Simulation summary

compound & symmetry & case & theory & remark & result & experimental value \\
\hline
SrF₂(111) covered by Ni(001) & - & - & r²SCAN+rVV10 & this method failed a lab check: a work of adhesion's change between two substrates & work of separation 0.65 J/m²; work of adhesion (at most twice the metal's surface energy) 0.65 J/m²; contact angle 141 degrees & - \\
monoclinic Ca₂Cu₃Al₂ & #12 & - & r2SCAN & - & resistivity times mean free path along worst axis 35.7 ×10⁻¹⁶ Ω m² & - \\
Y3BO3N2 & R3m & - & r2SCAN & - & volume 14 Å³ per atom & - \\
Pnma GeS(001) on Cmc21 BaZnF4(010) & - & - & r²SCAN+rVV10 & - & work of separation 0.185 J/m²; shortest distance across 2.82 Å; interface dipole 0.194 eV & - \\
monoclinic Cs₂SrZn₂S₄ & #12 & - & PET-OMAD-S+D3(BJ) (machine-learned potential) & - & bulk modulus 35 GPa & - \\
monoclinic Ba₂Pd₂In₃ & #12 & - & r2SCAN & - & states at the Fermi level 0.53 per eV per atom & - \\
monoclinic Ag₅Ga & #12 & (001) slab & r2SCAN & - & surface energy 0.9 J/m² & - \\
RhPdO2 & R-3m & -1% uniaxial strain along [11-20] & rev-vdW-DF2 & - & calculated band gap 0.0 eV & unstrained RhPdO2 (R-3m): band gap 0 eV (metallic, no gap) \\
hexagonal La₅ZnSi₃ & #189 & - & r2SCAN & - & volume 28 Å³ per atom & - \\
tetragonal Ru₂CoNiAl₄ & #99 & - & PET-OMat-S (machine-learned potential) & without LO-TO splitting & top optical phonon 369 cm⁻¹ & - \\
orthorhombic Co₃PdPt₂ & #38 & spins ferromagnetic & r2SCAN & - & density of states within about 0.4 eV of the Fermi level 0.769 states/eV per atom; spin polarisation near the Fermi level -65.16 %; largest spin moment on one atom 2.125 μB & - \\
ZrCu & Cm & - & r2SCAN & - & plasma frequency 2.37 eV; rms Fermi velocity 2.05 ×10⁵ m/s; resistivity times mean free path 19.1 ×10⁻¹⁶ Ω m²; lowest plasma frequency 2.14 eV; highest plasma frequency 2.57 eV; resistivity times mean free path along best axis 16.4 ×10⁻¹⁶ Ω m² & - \\